O12S3Sc2 [R-3c], neutral Sc-site vacancy, in the scandium-rich limit by DFT-r2SCAN → unrelaxed defect formation energy 16.52 eV, change in net magnetic moment 3 μ_B
cesium gallium chromium oxide (CsGaCr2O8) [P-3m1] by DFT-r2SCAN → VB1–VB2 splitting 0.07 eV
FeNiSb6 [Pn-3] by DFT-HSE06 → calculated band gap 0.00 eV [experiment: FeNiSb6 (alloy, Im-3): band gap = 0.16 eV (approximate)]
intermetallic Y2RuPt3Al4 [P-4m2] by DFT-r2SCAN → shear elastic modulus 40.8 GPa, Young's modulus of elasticity 111 GPa, Poisson ratio 0.37, ρ_calc 8.89 g/cm³, bulk modulus 138 GPa, universal elastic anisotropy (AU) 0.12